Computed values

1. Mg1 Pt1 in P-6m2, no. 187, constrained to the LiPt lattice: DFT-PBEsol mean nearest-neighbor separation 2.626 Å, Mg-site bond length averaged over the 12 nearest neighbours 2.671 Å
2. rhombohedral Al4C3, biaxially strained by -1% in the (0001) plane: DFT-PBEsol C33 377.4 GPa, C44 104.9 GPa, strain energy 3.348 meV atom⁻¹, mean in-plane stress (negative in compression) -4.551 GPa, polycrystalline Poisson's ratio ν (Hill average) 0.229, v_L (polycrystal) 10.48 km/s
3. Ca5 Ir1 Zn4 in P-1, no. 2: DFT (r2SCAN) calculated density 4.28 g/cc, E_compound − E_competing phases 9 meV atom⁻¹, cohesion energy 2.65 eV per atom, Fermi-level density of states 0.64 per eV per atom
4. Cl2 Cs3 F4 Fe1 in P4/mmm, no. 123: DFT (r2SCAN) calculated density 4.23 g/cc, E_compound − E_competing phases 5 meV atom⁻¹, cohesion energy 3.88 eV per atom
5. F6 La1 Tl1 in P2_1/m, no. 11: DFT (r2SCAN) volume per atom 13.3 Å³ per atom
6. C1 Mo1 Ti1 in I-4m2, no. 119, constrained to the VMoC lattice: DFT (r2SCAN) electronic density of states near the Fermi level (within about 0.2 eV) 0.509 states/eV per atom, intraband plasma frequency ω_p (isotropic average) 3.268 eV, Drude plasma frequency for light polarized in the basal plane 3.472 eV, Drude ħω_p (c-axis component) 2.817 eV, bulk resistivity × MFP, directional mean 15.54 10⁻¹⁶ Ω m², product of resistivity and electron mean free path in the ab plane 14.89 10⁻¹⁶ Ω m²
7. O8 P2 Pb1 Sr2 in R-3m, no. 166: hybrid DFT (HSE06) calculated smallest valence-to-conduction band separation at the same k-point 6.25 eV
8. Cd1 Se1 Sn1 Te1 (11-20) surface in R3m, no. 160, slab thickness = 6.4 Å: DFT (r2SCAN) (remark: doubtful: it includes the strain energy of another functional's geometry) surface energy σ 0.17 J/m2
9. N1 Zr2 in P4_2/mnm, no. 136: derived from VASP (r2SCAN) and from harmonic phonons (PBEsol) ρc_v (PBEsol, harmonic, 298 K) 2.14 MJ/(m³·K)
10. La1 Na1 S2 in P-3m1, no. 164: r2SCAN+rVV10 volume per atom 25.9 Å³ per atom
11. 3C-SiC in F-43m: DFT-PBE volume per atom 10.5 Å³ per atom; vs measured: volume 10.35 Å³/atom (diffraction)
12. Ba2 La1 Rb1 Te4 in P2_1/m, no. 11: r2SCAN+rVV10 magnetization M 0.00 μB per atom
13. cubic K3Bi in Fm-3m, no. 225, 1.5 GPa: DFT (r2SCAN) volume per atom 36.4 Å³ per atom; vs measured: K3Bi (P63/mmc) at ambient pressure: volume 45.17 Å³/atom (diffraction)
14. Se2 W1 in P-62c, no. 190: optB86b-vdW calculated density 8.79 g/cc, E_compound − E_competing phases 14 meV atom⁻¹; vs measured: Se2 W1 (P63/mmc): density 9.32 g/cm³
15. La1 S3 Th1 in R3c, no. 161: r2SCAN+rVV10 calculated density 5.43 g/cc, E_compound − E_competing phases 200 meV atom⁻¹, cohesion energy 6.18 eV per atom, Fermi-level density of states 0.46 per eV per atom
16. Be1 Mg1 N4 Si2 in Pc, no. 7: DFT-PBE bulk modulus K 183 GPa
17. Cl1 Na3 O4 W1 in P4/nmm, no. 129: DFT-PBE magnetization M 0.00 μB per atom
18. Al1 Cl6 Li1 Rb2 in Fm-3m, no. 225: r2SCAN+rVV10 calculated density 2.96 g/cc, E_compound − E_competing phases 0 meV atom⁻¹, cohesion energy 3.64 eV per atom
19. hcp Cd in P63/mmc, +4.5% shear strain between [0001] and [11-20]: PBEsol+SOC calculated E_gap 0.00 eV; vs measured: unstrained Cd (P63/mmc): band gap 0 eV (a metal, no gap)
20. Ga4TeSe3 in P3m1: r2SCAN+rVV10 calculated largest gap near E_F 0.646 eV, calculated E_gap (HOMO-LUMO) 0.646 eV
21. Al2 Cd1 Te4 in P-42m, no. 111: HSE06+D3 volume per atom 30.7 Å³ per atom
22. Cr1 Ge1 S4 Tl1 in P2/m, no. 10, double counting: following, kelvin: 600: PBEsol+DMFT at 600 K, paramagnetic E_g (DMFT, paramagnetic) 0.7 eV, largest long-lived local moment along one axis in paramagnetic DMFT 3.1 μ_B, maximum instantaneous local moment along a single axis (DMFT) 3.29 μ_B
23. K3Gd2Ir2O8 in P2: DFT (r2SCAN) calculated density 6.83 g/cc, E_compound − E_competing phases 100 meV atom⁻¹, cohesion energy 5.15 eV per atom, Fermi-level density of states 0.27 per eV per atom
24. Ga1 Mg2 Zn3 in P6_3/mmc, no. 194: DFT (r2SCAN) magnetization M 0.00 μB per atom
25. As2 K4 Zn1 in R-3m, no. 166, biaxially strained by +2% in the (0001) plane: DFT-PBEsol frequency of the lowest Γ-point optical mode (negative values denote imaginary frequencies) 34.07 cm⁻¹
26. Nb2 Pd1 S6 in C2/m, no. 12: r2SCAN+rVV10 formation energy from the elements -0.97 eV per atom
27. BaB2C5 in C2: PBEsol, Reuss's bound at 300 K PBEsol-calculated K_Reuss at room temperature 101.1 GPa
28. Nb1 O4 W1 in Cmmm, no. 65: DFT (LDA) length of lattice vector a 6.942 Å, lattice constant b 6.998 Å, lattice parameter c 2.752 Å, calculated density 8.462 g/cc, mean nearest-neighbor separation 1.980 Å, minimum nearest-neighbour distance 1.948 Å
29. wurtzstannite Cu2CdGeS4: DFT (r2SCAN) r2SCAN-calculated ε_inf 7.81
30. Ga2AsSb under +2% strain: HSE with spin-orbit coupling, exact exchange interpolated by composition valley offset ΔE from Γ to the lower of X and L 0.188 eV
31. Bi1 Br1 O2 Ra1 in Cmcm, no. 63: r2SCAN+rVV10 calculated E_gap 3.41 eV
32. Al1 Ti1 in P-6m2, no. 187: DFT-PBEsol formation energy from the elements -0.26 eV per atom; vs measured: Al1 Ti1 (P4/mmm): formation enthalpy -75.32 kJ/mol, or -0.3903 eV/atom